Simulation summary

Within r2SCAN meta-GGA, YPtP (space group P6₃/mmc) is found to have a volume of 19.0 Å³/atom. cubic AlN (space group F4̄3m) (-3% uniaxial strain parallel to [110]) was studied in HSEsol, where its volume equals 10.1 Å³/atom. As measured, unstrained AlN (P63mc) has a volume of 10.43 Å³/atom (diffraction).